Computed values

Ga4TaNb3O16 (space group C2) by r2SCAN -> formation energy per atom -2.64 eV per atom
Ba6RhPt2Ag (space group R3) by r2SCAN -> density of states at the Fermi level 0.60 per eV per atom
Ge3As2Se6 (space group R-3m) by r2SCAN+rVV10 -> formation energy per atom -0.13 eV per atom
NiSc (space group Cmcm) by PBEsol -> volumetric mass density 5.410 g/cm3, avg. NN distance r_NN 2.559 Å, cell length a 3.320 Å, lattice parameter b 9.321 Å, lattice constant c 4.112 Å, mean distance between the scandium site and the 7 closest atoms 2.673 Å
film of MgAgAs-type HoAuSn(110) on cubic ScPtSb(110) by r2SCAN+rVV10 with HSE06 band edges (remark: 4f levels left out) -> VBO (HoAuSn relative to ScPtSb) 0.0751 eV, CBO (HoAuSn relative to ScPtSb) -0.662 eV
Ba3VS5 (space group Pnma), absolute temperature 300 K by r2SCAN+rVV10 -> cubic anharmonicity of the forces at classical thermal amplitudes as a percentage of the harmonic term 19, percent of heat-carrying phonon scattering due to four-phonon processes 8, 100 × κ_C/(κ_P + κ_C) 22
BaGa3 (space group P63/mmc), (10-11) surface, 14.5 Å film by r2SCAN+D3(BJ) -> DOS near E_F (about ±0.2 eV) 0.570 states/eV per atom
Ba8Pt2Pd3 (space group C2/m), neutral vacancy on the palladium sublattice (V(Pd)) (site 1 of 2), relative to the pure elements, supercell of 26 atoms by PBEsol -> formation enthalpy 0.36 eV
chromium orthovanadate-III, absolute temperature 600 K by r2SCAN+U -> phononic part of the thermal conductivity 13 W/mK, lattice contribution to thermal conductivity in the isotopically pure limit 13 W/mK, κ_L at 100 nm grain size 8.6 W/mK, phonon thermal diffusivity D_ph 3.9 mm²/s, isochoric heat capacity Cv 3.23 MJ/(m³ K), mode-heat-capacity-weighted average anharmonic linewidth as a percentage of frequency 1.6
Zr4TiZn7 (space group P-1) by r2SCAN -> V_zz at the Ti nucleus -2.75 ×10²¹ V/m², electric field gradient asymmetry η at the titanium nucleus 0.91, magnitude of e²qQ/h at the Ti site 16.4 MHz, highest zero-field quadrupole resonance frequency of the Ti nuclei 3.20 MHz
kesterite-type CZGS by HSE06+D3 -> calculated E_g^dir 2.16 eV, volumetric mass density 4.50 g/cm3, E_hull (compound itself excluded from the hull) -19 meV/atom [measured: band gap 2.25 eV (single crystal, spectroscopic ellipsometry at room temperature); Cu2ZnGeS4 (orthorhombic wurtz-stannite, Pmn21): density 4.35 g/cm³ (calculated from X-ray cell)]
Sr2ZnO2Br2 (space group C2/m), cell parameters taken from Sr2ZnO2I2 by r2SCAN+D3(BJ)-ATM -> frequency of the lowest Γ-point optical mode (negative values denote imaginary frequencies) 31.02 cm-1, average high-frequency dielectric constant 3.308, directionally averaged long-wavelength refractive index 1.819